YLu2Sc3Pd6 in Immm, No. 71 by HSE12s → mean atomic volume 19 Å^3/atom
SnN2 in Pa-3, No. 205 by r2SCAN+rVV10 → mean atomic volume 11 Å^3/atom
ordered AgIn0.5Al0.5O2 in P-3m1, No. 164 by r2SCANh → mean atomic volume 13 Å^3/atom
NbMoIr2Co4 in Amm2, No. 38 by SevenNet-0 (machine-learned potential) → mean atomic volume 13 Å^3/atom
AlB2-type CrB2 by r2SCAN+rVV10 → mean atomic volume 8 Å^3/atom [lab value: volume 7.82 Å³/atom (diffraction)]
KNa2BiBr6 in R3, No. 146, -0.8% (0001) biaxial strain by PBEsol → mean atomic volume 33 Å^3/atom
ZrO2 in C2/m by r2SCAN → mean atomic volume 15 Å^3/atom [lab value: ZrO2 (P21/c): volume 11.88 Å³/atom (diffraction)]
AgAuI2Cl2 in C2/c, No. 15 by r2SCAN+rVV10 → mean atomic volume 30 Å^3/atom
Y3CuGa2Al3 in P-62m, No. 189 by r2SCAN → mean atomic volume 20 Å^3/atom
ordered FeNi2Mg0.5Hg0.5N in I4/mmm, No. 139 by MACE-MPA-0 (machine-learned potential) → mean atomic volume 12 Å^3/atom
Sn3Ge3S2Se2Te2 in Cm, No. 8 by HSE06 (remark: doubtful: it relaxed to a cell whose proportions differ from the given one's by over 8%) → mean atomic volume 27 Å^3/atom
Rb2LiVTe4 in Fddd, No. 70 by r2SCAN+rVV10 → mean atomic volume 36 Å^3/atom